crystal, symmetry, case, method, result, experiment
Hf2ZrB6, R-3m, -, PET-OMAD-S (machine-learned potential), average linear CTE at room temperature 4.917 10⁻⁶/K; mode-averaged Grüneisen parameter at room temperature 1.190; constant-pressure heat capacity at room temperature 151.20 J/(mol K); entropy at 298.15 K 129.42 J/(mol K), -
sodium indate (NaInO2), "R-3m, #166", -, DFT (LDA), entropy at 298.15 K 84.84 J/(mol K), -
ordered Sc0.5Al0.5N, "P3m1, #156", -, DFT-PBEsol, lowest zone-centre optic mode frequency (negative when imaginary) 207.4 cm^-1; average linear CTE at room temperature 3.360 10⁻⁶/K; mode-averaged Grüneisen parameter at room temperature 0.688; constant-pressure heat capacity at room temperature 34.56 J/(mol K); entropy at 298.15 K 28.14 J/(mol K), -
AlCu, "R-3m, #166", -, DFT-PBEsol, lowest zone-centre optic mode frequency (negative when imaginary) 172.6 cm^-1; average linear CTE at room temperature 17.04 10⁻⁶/K; linear thermal expansivity normal to the c-axis at room temperature 20.86 10⁻⁶/K; α_c at room temperature 9.402 10⁻⁶/K; mode-averaged Grüneisen parameter at room temperature 2.104; constant-pressure heat capacity at room temperature 47.72 J/(mol K), "AlCu (body-centred orthorhombic): linear thermal expansion coefficient = 11.9 10⁻⁶/K; AlCu (C2/m): linear thermal expansion coefficient = 11.9 10⁻⁶/K, heat capacity = 48.2 J/(mol K) (298 K)"
VNi2Be, "Fm-3m, #225", "double counting: fixed, kelvin: 600", PBEsol+DMFT at 600 K with a fixed double counting, magnetic-ion share of the DMFT DOS at the gap edge where that share is smaller (0 if gapless or if a wide band sets the gap) 0.0 %; electronic heat capacity coefficient by DMFT 16.4 mJ/(mol K²), -
YVO4, I41/amd, -, PET-OMAD-S (machine-learned potential), lowest zone-centre optic mode frequency (negative when imaginary) 106.6 cm^-1; average linear CTE at room temperature 4.016 10⁻⁶/K; mode-averaged Grüneisen parameter at room temperature 0.671; constant-pressure heat capacity at room temperature 112.20 J/(mol K); entropy at 298.15 K 116.22 J/(mol K), "linear thermal expansion coefficient = 7.3 10⁻⁶/K, heat capacity = 115 J/(mol K) (zircon, 298 K)"
BaRuSb3, I4mm, element: Sb, "a learned potential, harmonic, at constant volume, on a structure that the potential relaxed and DFT didn't", "constant-volume heat capacity C_V at 298 K (MLIP, harmonic approximation) 120.5 J/(mol K)", -
GaAl2PN2, "Cm, #8", -, DFT-PBEsol, lowest zone-centre optic mode frequency (negative when imaginary) 154.1 cm^-1; average linear CTE at room temperature 3.797 10⁻⁶/K; mode-averaged Grüneisen parameter at room temperature 0.715; constant-pressure heat capacity at room temperature 110.28 J/(mol K); entropy at 298.15 K 99.84 J/(mol K), -
strontium bromide (SrBr2), "C2/m, #12", -, "r2SCAN, harmonic", "first phonon band gap edge ratio from r2SCAN (upper/lower, 1 when there is no gap) 1; phonon zero-point energy computed with the r2SCAN functional 17.8 meV atom⁻¹; vibrational entropy S_vib at 298 K (r2SCAN) 141.6 J/(mol K)", SrBr2 (P4/n): standard entropy = 135.1 J/(mol K) (298 K)
Ho3ScAs4, "Pm-3m, #221", element: Sc, "PBEsol, harmonic", "PBEsol first phonon gap edge ratio (upper/lower, 1 if gapless) 1; phonon zero-point energy (ZPE) with the PBEsol functional 27.2 meV atom⁻¹; vibrational entropy at 298 K (PBEsol) 287.2 J/(mol K); PBEsol scandium phonon band center 171 cm^-1; PBEsol ⟨F⟩ of Sc 81 N/m; one-dimensional root mean square displacement of scandium atoms at 0 K (PBEsol) 0.0487 angstrom", -
rocksalt scandium nitride (ScN), "Fm-3m, #225", -, "r2SCAN, harmonic", "vibrational entropy S_vib at 298 K (r2SCAN) 30.2 J/(mol K); softest cell-doubling zone-boundary phonon in r2SCAN (imaginary frequencies given as negative) 212 cm^-1; frequency of the top phonon branch at Γ at the r2SCAN level, ignoring LO-TO splitting 300 cm^-1; ⟨ω_ph⟩ (r2SCAN) 381 cm^-1; phonon zero-point energy computed with the r2SCAN functional 70.9 meV atom⁻¹; largest-magnitude imaginary frequency in the r2SCAN phonon spectrum (shown as negative, 0 if none) 0 cm^-1", "standard entropy = 29.7 J/(mol K) (298.15 K); ScN (Fm-3m): highest zone-centre phonon = 340.7 cm⁻¹ (film, spectroscopic ellipsometry)"
MoZn2, Fd-3m, element: Zn, "PBEsol, harmonic, at constant volume", isochoric heat capacity at T = 298 K from harmonic lattice dynamics (DFT-PBEsol) 69.6 J/(mol K), -
La2SmV3O12, "I4_1/amd, #141", -, "a learned potential, quasi-harmonic to first order, at constant pressure, on a structure that the potential relaxed and DFT didn't", C_p at room temperature (MLIP) 338 J/(mol K), -
Ba2GaNbO6, Fm-3m, -, harmonic phonons in HSE06 (as a correction to r2SCAN's), "upper-to-lower edge frequency ratio of the lowest phonon band gap (HSE06, 1 if no gap) 1.23; harmonic ZPVE at the HSE06 level 57.6 meV atom⁻¹; HSE06 vibrational entropy S_vib at 298 K 220 J/(mol K); heat capacity at 298 K in the harmonic approximation (HSE06) 203 J/(mol K)", -
RbNaCu2O4, Cmmm, -, "a learned potential, harmonic, at constant volume, on a structure that the potential relaxed and DFT didn't", "constant-volume heat capacity C_V at 298 K (MLIP, harmonic approximation) 156.0 J/(mol K)", -
NiAs-type BaO, P63/mmc, -, "PBEsol, harmonic, at constant volume", isochoric heat capacity at T = 298 K from harmonic lattice dynamics (DFT-PBEsol) 46.4 J/(mol K), BaO (Fm-3m): heat capacity = 47.3 J/(mol K) (298.15 K)
Ba2ZnBi2, Ibam, -, "a learned potential, quasi-harmonic to first order, at constant pressure, on a structure that the potential relaxed and DFT didn't", C_p at room temperature (MLIP) 125.5 J/(mol K), -
MgPd6BBi, "P4_2/mmc, #131", -, "PBEsol, quasi-harmonic to first order, at constant pressure, with the electrons' part, if any", C_p at room temperature (PBEsol) 215.1 J/(mol K), -
ordered NaTa0.5Nb0.5O3, "R3, #146", -, "PBEsol, quasi-harmonic to first order, at constant pressure, with the electrons' part, if any", C_p at room temperature (PBEsol) 99.0 J/(mol K), -
beryllium metaphosphate (BeP2O6), "C2, #5", -, "PBEsol, harmonic", "PBEsol first phonon gap edge ratio (upper/lower, 1 if gapless) 1.11; phonon zero-point energy (ZPE) with the PBEsol functional 106.1 meV atom⁻¹; vibrational entropy at 298 K (PBEsol) 123.3 J/(mol K); isochoric heat capacity at T = 298 K from harmonic lattice dynamics (DFT-PBEsol) 130.5 J/(mol K)", -
Li2V8Au3H7, "I-4m2, #119", element: H, "a learned potential, harmonic, on a structure that the potential relaxed and DFT didn't", "ω_upper/ω_lower of the lowest phonon gap (MLIP, 1 if none) 1.04; ZPE (MLIP) 113.4 meV atom⁻¹; vibrational entropy at 298 K from a machine-learning potential 424 J/(mol K); average vibrational frequency of H from a machine-learning potential 1358 cm^-1", -
Hg2ZnTe3, "I-4m2, #119", -, DFT-PBEsol, lowest zone-centre optic mode frequency (negative when imaginary) 21.65 cm^-1; average linear CTE at room temperature 6.933 10⁻⁶/K; mode-averaged Grüneisen parameter at room temperature 0.732; constant-pressure heat capacity at room temperature 146.88 J/(mol K); entropy at 298.15 K 294.96 J/(mol K), -
FeSi-type ruthenium monosilicide (RuSi), -, -, PET-OMAD-S (machine-learned potential), lowest zone-centre optic mode frequency (negative when imaginary) 136.1 cm^-1; average linear CTE at room temperature 5.527 10⁻⁶/K; mode-averaged Grüneisen parameter at room temperature 1.186; constant-pressure heat capacity at room temperature 43.86 J/(mol K); entropy at 298.15 K 48.24 J/(mol K), -
L12 AuCu3, -, -, DFT-PBEsol, average linear CTE at room temperature 13.63 10⁻⁶/K; mode-averaged Grüneisen parameter at room temperature 2.244; constant-pressure heat capacity at room temperature 98.60 J/(mol K); entropy at 298.15 K 143.08 J/(mol K), "linear thermal expansion coefficient = 15.9 10⁻⁶/K (Cu3Au I, ordered, 293 K), heat capacity = 24.5 J/(mol K) for Cu0.75Au0.25 (298.15 K, isothermal calorimetry), standard entropy = 37.15 J/(mol K) for Cu0.75Au0.25 (S(298.15 K) - S(0) from isothermal calorimetry)"
wurtzite CdS, P63mc, -, PET-OMAD-S (machine-learned potential), lowest zone-centre optic mode frequency (negative when imaginary) 41.04 cm^-1; average linear CTE at room temperature 3.800 10⁻⁶/K; mode-averaged Grüneisen parameter at room temperature 0.441; constant-pressure heat capacity at room temperature 46.42 J/(mol K); entropy at 298.15 K 73.06 J/(mol K), "linear thermal expansion coefficient = 4 10⁻⁶/K (hexagonal, 300 K), Grüneisen parameter = 0.61 (298 K), heat capacity = 47.6 J/(mol K) (300 K), standard entropy = 71 J/(mol K) (wurtzite, 298 K)"
rock-salt SrO, Fm-3m, -, DFT-PBEsol, average linear CTE at room temperature 12.82 10⁻⁶/K; mode-averaged Grüneisen parameter at room temperature 1.634; constant-pressure heat capacity at room temperature 45.78 J/(mol K); entropy at 298.15 K 54.90 J/(mol K), "linear thermal expansion coefficient = 13.9 10⁻⁶/K (293 to 1473 K), Grüneisen parameter = 1.743 (rock salt, 298 K, thermodynamic, from expansion, bulk modulus and heat capacity), heat capacity = 10.8 cal/(mol K) (298 K), standard entropy = 55.5 J/(mol K) (cubic, 298 K)"
LiPtH2, P4/mmm, element: H, "PBEsol, harmonic, at constant volume", isochoric heat capacity at T = 298 K from harmonic lattice dynamics (DFT-PBEsol) 65.6 J/(mol K), -
B2 W0.5Mo0.5 (WMo), -, -, PET-OMAD-S (machine-learned potential), average linear CTE at room temperature 5.428 10⁻⁶/K; mode-averaged Grüneisen parameter at room temperature 1.809; constant-pressure heat capacity at room temperature 47.32 J/(mol K); entropy at 298.15 K 62.78 J/(mol K), -
Ta2NbN3, "P-6m2, #187", -, PET-OMAD-S (machine-learned potential), lowest zone-centre optic mode frequency (negative when imaginary) 116.5 cm^-1; average linear CTE at room temperature 5.376 10⁻⁶/K; linear thermal expansivity normal to the c-axis at room temperature 5.799 10⁻⁶/K; α_c at room temperature 4.530 10⁻⁶/K; mode-averaged Grüneisen parameter at room temperature 1.671; constant-pressure heat capacity at room temperature 115.20 J/(mol K), -
V2Os, "I4/mmm, #139", -, "r2SCAN+rVV10, harmonic", "first phonon band gap edge ratio from r2SCAN (upper/lower, 1 when there is no gap) 1.09; phonon zero-point energy computed with the r2SCAN functional 43.7 meV atom⁻¹; vibrational entropy S_vib at 298 K (r2SCAN) 74.7 J/(mol K); lattice specific heat at 298 K in the harmonic approximation (r2SCAN) 66.6 J/(mol K)", -
Zr2CN, "P4/mmm, #123", -, DFT-PBEsol, average linear CTE at room temperature 5.841 10⁻⁶/K; mode-averaged Grüneisen parameter at room temperature 1.705; constant-pressure heat capacity at room temperature 77.84 J/(mol K); entropy at 298.15 K 69.36 J/(mol K), -
CdZn3O4, Cm, -, DFT-PBEsol, lowest zone-centre optic mode frequency (negative when imaginary) 61.13 cm^-1; average linear CTE at room temperature 2.733 10⁻⁶/K; mode-averaged Grüneisen parameter at room temperature 0.402; constant-pressure heat capacity at room temperature 164.24 J/(mol K); entropy at 298.15 K 197.68 J/(mol K), -